{"compound": "Cs2TlAlF6", "space_group": "Fm-3m", "method": "r2SCAN", "mean atomic volume [Å³ per atom]": 18.5}
{"compound": "SrAuAl", "space_group": "I41md", "method": "r2SCAN", "mean atomic volume [Å³ per atom]": 26.2}
{"compound": "SrGaSnH", "space_group": "P3m1", "system": "+4.5% uniaxial strain along [0001]", "method": "r2SCAN", "mean atomic volume [Å³ per atom]": 22.9, "expt.": "unstrained SrGaSnH (P3m1): volume 22.59 Å³/atom (diffraction)"}
{"compound": "Sc2Zr2OSe6", "space_group": "C2/m", "method": "r2SCAN+rVV10", "mean atomic volume [Å³ per atom]": 23.5}
{"compound": "fluorite-type SrCl2", "system": "+3% biaxial strain parallel to (001)", "method": "LDA", "mean atomic volume [Å³ per atom]": 27.5, "expt.": "unstrained SrCl2 (Fm-3m): volume 28.30 Å³/atom (diffraction)"}
{"compound": "LaPI", "space_group": "P21/c", "method": "r2SCAN+rVV10", "mean atomic volume [Å³ per atom]": 30.4}
{"compound": "Mn2F5", "space_group": "C2221", "method": "r2SCAN+U", "mean atomic volume [Å³ per atom]": 12.3}
{"compound": "fcc Ca", "method": "PBEsol", "mean atomic volume [Å³ per atom]": 40.6, "expt.": "volume 43.63 Å³/atom (299 K, diffraction)"}